Simulation summary

Crystal	Space group	System	Theory	Result	experiment
RhAl	R-3m	-	PET-OMAD-S (machine-learned potential)	coefficient of linear expansion at room temperature averaged over the three principal axes 9.530 ppm/K; mode-averaged Grüneisen parameter at room temperature 1.921; isobaric heat capacity Cp at room temperature 45.40 J/(mol K); absolute entropy at 298.15 K 51.30 J/(mol K)	-
rock-salt SnSb	Fm-3m	-	PET-OMAD-S (machine-learned potential)	coefficient of linear expansion at room temperature averaged over the three principal axes 18.97 ppm/K; mode-averaged Grüneisen parameter at room temperature 2.151; isobaric heat capacity Cp at room temperature 50.84 J/(mol K); absolute entropy at 298.15 K 94.34 J/(mol K)	SnSb (phase not stated): linear thermal expansion coefficient 15.8 10⁻⁶/K (298 K)
InGa2N3	P3m1	-	PET-OMAD-S (machine-learned potential)	absolute entropy at 298.15 K 115.50 J/(mol K)	-
Ti2GeC MAX phase	P63/mmc	-	PBEsol, quasi-harmonic to first order, at constant pressure	isobaric heat capacity Cp at room temperature (PBEsol) 81.2 J/(mol K)	-
vanadium arsenide (VAs)	P63/mmc	-	DFT (PBEsol)	frequency of the lowest Γ-point optical mode (negative values denote imaginary frequencies) 189.4 1/cm; coefficient of linear expansion at room temperature averaged over the three principal axes 9.258 ppm/K; linear thermal expansion coefficient perpendicular to the c axis at room temperature 12.43 ppm/K; linear thermal expansion coefficient parallel to the c axis at room temperature 2.924 ppm/K; mode-averaged Grüneisen parameter at room temperature 1.592; isobaric heat capacity Cp at room temperature 46.72 J/(mol K)	-
BiRbTe2	R-3m	temperature: 300	PET-OMAD, anharmonic (SCPH), at 300 K (on a structure that the potential relaxed and DFT didn't)	equilibrium volume at room temperature (SCPH, MLIP) 38.64 A^3/atom; S_vib (300 K, SCPH, MLIP) 209.6 J/(mol K)	-
Au3KS2	P-3m1	element: K	r2SCAN, harmonic, at constant volume	harmonic vibrational heat capacity at 298 K calculated with r2SCAN 141.0 J/(mol K)	-
silicon diphosphide (SiP2)	Pnma	-	r2SCAN+rVV10, harmonic	ratio of the frequencies just above and just below the lowest phonon gap in r2SCAN (1 for a gapless spectrum) 1.13; ZPVE (r²SCAN) 56.2 meV/atom; lattice vibrational entropy (r2SCAN, T = 298 K) 60.0 J/(mol K); harmonic vibrational heat capacity at 298 K calculated with r2SCAN 62.1 J/(mol K)	-
Pd2LiSi	Fm-3m	-	DFT (PBEsol)	frequency of the lowest Γ-point optical mode (negative values denote imaginary frequencies) 146.2 1/cm; coefficient of linear expansion at room temperature averaged over the three principal axes 13.14 ppm/K; mode-averaged Grüneisen parameter at room temperature 2.161; isobaric heat capacity Cp at room temperature 91.08 J/(mol K); absolute entropy at 298.15 K 114.64 J/(mol K)	-
fluorite-type copper dialuminide (CuAl2)	-	-	r2SCAN, harmonic	ratio of the frequencies just above and just below the lowest phonon gap in r2SCAN (1 for a gapless spectrum) 1; ZPVE (r²SCAN) 43.2 meV/atom; lattice vibrational entropy (r2SCAN, T = 298 K) 74.7 J/(mol K)	-
A15 trichromium silicide (Cr3Si)	-	-	DFT (PBEsol)	frequency of the lowest Γ-point optical mode (negative values denote imaginary frequencies) 216.7 1/cm; coefficient of linear expansion at room temperature averaged over the three principal axes 6.325 ppm/K; mode-averaged Grüneisen parameter at room temperature 1.592; isobaric heat capacity Cp at room temperature 86.56 J/(mol K); absolute entropy at 298.15 K 78.52 J/(mol K)	linear thermal expansion coefficient 10.5 10⁻⁶/K (293 to 1343 K), heat capacity 19.3 cal/(mol K) (298 K), standard entropy 20.96 cal/(mol K) (298 K)
MgAgAs-type SnAuSc	-	-	DFT (PBEsol)	frequency of the lowest Γ-point optical mode (negative values denote imaginary frequencies) 153.0 1/cm; coefficient of linear expansion at room temperature averaged over the three principal axes 9.865 ppm/K; mode-averaged Grüneisen parameter at room temperature 1.686; isobaric heat capacity Cp at room temperature 72.39 J/(mol K); absolute entropy at 298.15 K 109.59 J/(mol K)	-
Ga3P2Sb	P3m1	-	DFT (PBEsol)	absolute entropy at 298.15 K 185.64 J/(mol K)	-
Bi5TiY3	P63/mcm	-	a learned potential, quasi-harmonic to first order, at constant pressure, on a structure that the potential relaxed and DFT didn't	constant-pressure heat capacity at room temperature from a machine-learning potential 225.0 J/(mol K)	-
Ir6VNb	Fm-3m	-	PET-OMAD-S (machine-learned potential)	coefficient of linear expansion at room temperature averaged over the three principal axes 7.836 ppm/K; mode-averaged Grüneisen parameter at room temperature 2.681; isobaric heat capacity Cp at room temperature 193.36 J/(mol K); absolute entropy at 298.15 K 267.44 J/(mol K)	-
KScO2	R-3m	-	DFT (PBEsol)	frequency of the lowest Γ-point optical mode (negative values denote imaginary frequencies) 127.0 1/cm; coefficient of linear expansion at room temperature averaged over the three principal axes 12.64 ppm/K; linear thermal expansion coefficient perpendicular to the c axis at room temperature 11.36 ppm/K; linear thermal expansion coefficient parallel to the c axis at room temperature 15.19 ppm/K; mode-averaged Grüneisen parameter at room temperature 1.586; isobaric heat capacity Cp at room temperature 84.20 J/(mol K)	-
Al2RhLi	Fm-3m	-	DFT (PBEsol)	frequency of the lowest Γ-point optical mode (negative values denote imaginary frequencies) 215.5 1/cm; coefficient of linear expansion at room temperature averaged over the three principal axes 11.52 ppm/K; mode-averaged Grüneisen parameter at room temperature 1.658; isobaric heat capacity Cp at room temperature 87.96 J/(mol K); absolute entropy at 298.15 K 94.68 J/(mol K)	-
SiSn	P3m1	-	DFT (PBEsol)	frequency of the lowest Γ-point optical mode (negative values denote imaginary frequencies) 47.55 1/cm; coefficient of linear expansion at room temperature averaged over the three principal axes 4.096 ppm/K; linear thermal expansion coefficient perpendicular to the c axis at room temperature 3.872 ppm/K; linear thermal expansion coefficient parallel to the c axis at room temperature 4.546 ppm/K; mode-averaged Grüneisen parameter at room temperature 0.546; isobaric heat capacity Cp at room temperature 44.78 J/(mol K)	-
gallium(I) bromide (GaBr)	P-3m1	-	a learned potential, harmonic, on a structure that the potential relaxed and DFT didn't	first phononic band gap edge ratio from a machine-learned interatomic potential (upper/lower, 1 when there is no gap) 1.28; vibrational zero-point energy calculated with a machine learning force field 21.5 meV/atom; S_vib (298 K, MLIP) 95.6 J/(mol K)	-
AlB2-type NbB2	P6/mmm	at 4 GPa	DFT (PBEsol)	absolute entropy at 298.15 K 38.04 J/(mol K)	NbB2 (P6/mmm) at ambient pressure: standard entropy 38.1 J/(mol K) (298.15 K, low-temperature heat capacity)
Ag3Mg2Li	P-3m1	-	PET-OMAD-S (machine-learned potential)	coefficient of linear expansion at room temperature averaged over the three principal axes 25.11 ppm/K; mode-averaged Grüneisen parameter at room temperature 1.994; isobaric heat capacity Cp at room temperature 145.80 J/(mol K); absolute entropy at 298.15 K 222.72 J/(mol K)	-
rock-salt TaC	Fm-3m	at 2 GPa	DFT (PBEsol)	coefficient of linear expansion at room temperature averaged over the three principal axes 5.127 ppm/K; mode-averaged Grüneisen parameter at room temperature 1.948; isobaric heat capacity Cp at room temperature 37.10 J/(mol K); absolute entropy at 298.15 K 41.04 J/(mol K)	TaC (Fm-3m) at ambient pressure: heat capacity 36.8 J/(mol K) (298.15 K), standard entropy 10.1 cal/(mol K) (S(298.15 K) - S(0 K)); TaC (fcc, Fm-3m) at ambient pressure: linear thermal expansion coefficient 6.3 10⁻⁶/K
zinc-blende indium antimonide (InSb)	F-43m	-	PET-OMAD-S (machine-learned potential)	coefficient of linear expansion at room temperature averaged over the three principal axes 0.167 ppm/K; mode-averaged Grüneisen parameter at room temperature 0.020; isobaric heat capacity Cp at room temperature 48.34 J/(mol K); absolute entropy at 298.15 K 87.72 J/(mol K)	linear thermal expansion coefficient 5.04 10⁻⁶/K (I, single crystal, 300 K), Grüneisen parameter 0.56 (high-temperature value, thermal expansion), heat capacity 11.82 cal/(mol K) (298 K), standard entropy 86.2 J/(mol K) (298.15 K)
KCuZn2S3	P42/mmc	element: K	PBEsol, harmonic, at constant volume	harmonic lattice specific heat at 298 K computed with the PBEsol functional 162.4 J/(mol K)	-